Computed values

[GW (G0W0@HSE06)] AgO in P21/c: computed direct band gap = 1.24 eV, QP renormalization factor Z_VBM = 0.71, QP weight at the CBM = 0.73, computed band gap including spin-orbit coupling = 0.97 eV, computed E_g^dir (with SOC) = 1.24 eV; vs lab value: band gap 1.1 eV (upper end of a quoted experimental range)
[r2SCAN+rVV10] AgCsMnTe₂ in Cmme: computed direct band gap = 2.05 eV, computed band gap including spin-orbit coupling = 1.93 eV